MnTiP₂O₈ (R3) by r2SCAN+U → shear elastic modulus 54.6 GPa, Young's modulus E 142 GPa, Poisson's ratio 0.30, density ρ 3.25 g/cm^3, bulk modulus 120 GPa, universal anisotropy 0.06
InOF (Fddd) by r2SCAN + spin-orbit coupling → hole-band spin splitting 0.00 meV, VB spin-splitting coefficient α 0.00 eV Å, energy separation of the spin-split conduction bands 0.00 meV, CB spin-splitting coefficient α 0.00 eV Å
ZnIrF6 (P-31c) by r2SCAN → B0 49 GPa
SnLa₆Te₅ (C2/m) by r2SCAN+rVV10 → Bader partial charge averaged over La sites 1.51 e, Bader partial charge averaged over Sn sites -1.87 e, Bader partial charge averaged over Te sites -1.44 e
1T-TiTe2 (P-3m1), +1.5% uniaxial strain along [1-100] by rev-vdW-DF2 → N(E) within ~0.2 eV of EF 0.506 states/eV per atom, average vF 3.984 10⁵ m/s, strain energy per atom 1.224 meV atom⁻¹, tension-positive uniaxial stress 1.018 GPa
AgBaSbSe₃ (P2₁/m) by r2SCAN+rVV10 → C46 -2.7 GPa
TiMnRu2 (P4/mmm) by PBEsol → volume per atom 13 Å3/atom
Pt₃Ag₂La (Cmmm) by PBEsol → N(E) within ~0.2 eV of EF 0.447 states/eV per atom, VRH shear modulus G 56.51 GPa, VRH-averaged elastic modulus E 150.1 GPa, direction-averaged ωp 4.405 eV, bulk resistivity × MFP, directional mean 16.17 10⁻¹⁶ Ω m², ν_VRH 0.328
Ga₂ZnAu₆ (C2/m) by r2SCAN → imaginary part of the dielectric constant due to interband transitions at 0.5 eV 109, imaginary part of the dielectric constant due to interband transitions at 0.75 eV 86, imaginary part of the dielectric constant due to interband transitions at 1 eV 61, imaginary part of the dielectric constant due to interband transitions at 1.25 eV 48, imaginary part of the dielectric constant due to interband transitions at 1.5 eV 30, imaginary part of the dielectric constant due to interband transitions at 2 eV 15
TcFr₂F₆ (P-3m1) by r2SCAN → lattice vibrational free energy at 50 K 40 meV atom⁻¹, lattice vibrational free energy at 100 K 34 meV atom⁻¹, lattice vibrational free energy at 200 K 12 meV atom⁻¹, lattice vibrational free energy at 298 K -19 meV atom⁻¹, lattice vibrational free energy at 600 K -156 meV atom⁻¹, lattice vibrational free energy at 1000 K -395 meV atom⁻¹
β-TeO₂ (Pbca) by r2SCAN+rVV10 and r2SCAN → frequency of the strongest Raman-active phonon 656 1/cm, % of total integrated Raman intensity in the dominant peak 23, differential Raman cross section per unit volume of the strongest line 1100 ×10⁻⁹ per cm per sr, Raman efficiency (total) 4900 ×10⁻⁹ per cm per sr, orientationally averaged clamped-ion permittivity 4.83 [observed: TeO2 (alpha, tetragonal paratellurite, P41212): electronic permittivity 5.38 (single crystal, along c, 300 K, FT-IR reflectance)]
PbCu₄As₃O₁₂ (P-1) by r2SCAN → C24 10.9 GPa, C25 -7.3 GPa, C26 -2.9 GPa, C34 1.3 GPa, C35 -20.6 GPa, C36 -5.6 GPa